Computed values

Al$_2$CuFeIr$_2$Zr$_2$ in P-4m2
functional: r2SCAN
AFM ordering temperature (T$_N$): 676 K
molecular-field ordering temperature: 897 K
bandwidth of the spin-wave dispersion: 375 meV
maximum spin-wave velocity: 91 km s⁻¹

NiU$_3$O$_{10}$ (nickel uranium oxide) in P-1
functional: r2SCAN+U
AFM ordering temperature (T$_N$): 11 K
molecular-field ordering temperature: 18 K
Curie–Weiss temperature: 9.5 K
bandwidth of the spin-wave dispersion: 8.4 meV
maximum spin-wave velocity: 2.2 km s⁻¹
lowest magnon velocity: 0.29 km s⁻¹

SrPtIrO6 in P312
functional: r2SCAN
AFM ordering temperature (T$_N$): 113 K
molecular-field ordering temperature: 152 K
Curie–Weiss temperature: 95 K
bandwidth of the spin-wave dispersion: 37 meV
maximum spin-wave velocity: 6.1 km s⁻¹
lowest magnon velocity: 4.0 km s⁻¹

Bi2CoTiO6 in R3
functional: r2SCAN+U
AFM ordering temperature (T$_N$): 4.4 K
molecular-field ordering temperature: 5.3 K
Curie–Weiss temperature: 0.42 K
bandwidth of the spin-wave dispersion: 1.2 meV
maximum spin-wave velocity: 0.43 km s⁻¹
lowest magnon velocity: 0.30 km s⁻¹

CrVF$_5$ (chromium vanadium fluoride) in C2/c
functional: r2SCAN+U
AFM ordering temperature (T$_N$): 51 K
molecular-field ordering temperature: 75 K
Curie–Weiss temperature: 17 K
bandwidth of the spin-wave dispersion: 28 meV
maximum spin-wave velocity: 3.1 km s⁻¹
lowest magnon velocity: 1.3 km s⁻¹
experiment: Curie-Weiss temperature = -51 K (magnetic susceptibility)

PbOsF6 in P-1
functional: r2SCAN
AFM ordering temperature (T$_N$): 2.3 K
molecular-field ordering temperature: 3.8 K
Curie–Weiss temperature: 0.27 K
bandwidth of the spin-wave dispersion: 1.6 meV
maximum spin-wave velocity: 0.46 km s⁻¹
lowest magnon velocity: 0.10 km s⁻¹

Cl$_5$FFr$_2$V in I4mm
functional: r2SCAN+U+rVV10
AFM ordering temperature (T$_N$): 0.67 K
molecular-field ordering temperature: 1.6 K
Curie–Weiss temperature: -1.7 K
bandwidth of the spin-wave dispersion: 0.86 meV
maximum spin-wave velocity: 0.67 km s⁻¹

K4TcO4 in C2/m
functional: r2SCAN
AFM ordering temperature (T$_N$): 1.5 K
molecular-field ordering temperature: 2.5 K
Curie–Weiss temperature: -2.3 K
bandwidth of the spin-wave dispersion: 1.3 meV
maximum spin-wave velocity: 1.1 km s⁻¹
lowest magnon velocity: 0.26 km s⁻¹

Mn$_3$SnO$_6$ (manganese tin oxide) in Pc
functional: r2SCAN+U
AFM ordering temperature (T$_N$): 115 K
molecular-field ordering temperature: 170 K
Curie–Weiss temperature: 22 K
bandwidth of the spin-wave dispersion: 35 meV
maximum spin-wave velocity: 4.0 km s⁻¹

CoF$_2$ (cobalt fluoride) in Pbcn
functional: r2SCAN+U
AFM ordering temperature (T$_N$): 44 K
molecular-field ordering temperature: 58 K
Curie–Weiss temperature: -52 K
bandwidth of the spin-wave dispersion: 11 meV
maximum spin-wave velocity: 3.0 km s⁻¹
experiment: CoF2 (P42/mnm): Néel temperature = 37.7 K (specific heat anomaly), Curie-Weiss temperature = -48 K

CaPtIrO$_6$ (calcium platinum iridium oxide) in P-31c
functional: r2SCAN
AFM ordering temperature (T$_N$): 106 K
molecular-field ordering temperature: 138 K
Curie–Weiss temperature: 76 K
bandwidth of the spin-wave dispersion: 33 meV
maximum spin-wave velocity: 6.2 km s⁻¹
lowest magnon velocity: 4.0 km s⁻¹

NaCoF$_6$ (sodium cobalt fluoride) in R-3m
functional: r2SCAN+U
AFM ordering temperature (T$_N$): 9.2 K
molecular-field ordering temperature: 14 K
Curie–Weiss temperature: -20 K
bandwidth of the spin-wave dispersion: 3.8 meV
maximum spin-wave velocity: 1.7 km s⁻¹
lowest magnon velocity: 0.98 km s⁻¹

BiFeO$_3$ (bismuth iron oxide) in Pm
functional: r2SCAN
AFM ordering temperature (T$_N$): 427 K
molecular-field ordering temperature: 720 K
Curie–Weiss temperature: -818 K
bandwidth of the spin-wave dispersion: 79 meV
maximum spin-wave velocity: 32 km s⁻¹
lowest magnon velocity: 12 km s⁻¹
experiment: BiFeO3 (rhombohedral perovskite, R3c): Néel temperature = 640 K; BiFeO3 (R3c): highest magnon energy = 72.5 meV (at 5 K, by inelastic neutron scattering, on co-aligned single crystals)

C$_6$FeK$_3$N$_6$ in P2$_1$/c
functional: r2SCAN
AFM ordering temperature (T$_N$): 0.53 K
molecular-field ordering temperature: 0.86 K
Curie–Weiss temperature: -0.50 K
bandwidth of the spin-wave dispersion: 0.54 meV
maximum spin-wave velocity: 0.34 km s⁻¹
lowest magnon velocity: 0.10 km s⁻¹
experiment: C6FeK3N6 (phase not stated): Néel temperature = 0.13 K, Curie-Weiss temperature = -57 K

Sr$_2$Co$_2$O$_5$ (strontium cobalt oxide) in C2
functional: r2SCAN
AFM ordering temperature (T$_N$): 443 K
molecular-field ordering temperature: 741 K
Curie–Weiss temperature: -820 K
bandwidth of the spin-wave dispersion: 107 meV
maximum spin-wave velocity: 39 km s⁻¹
lowest magnon velocity: 23 km s⁻¹
experiment: SrCoO2.5 (Ima2): Néel temperature = 537 K (by differential scanning calorimetry, on a polycrystal)

RbSnMoF$_6$ (rubidium tin molybdenum fluoride) in Imma
functional: r2SCAN+U
AFM ordering temperature (T$_N$): 4.3 K
molecular-field ordering temperature: 8.7 K
Curie–Weiss temperature: 6.0 K
bandwidth of the spin-wave dispersion: 2.7 meV
maximum spin-wave velocity: 0.36 km s⁻¹
lowest magnon velocity: 0.14 km s⁻¹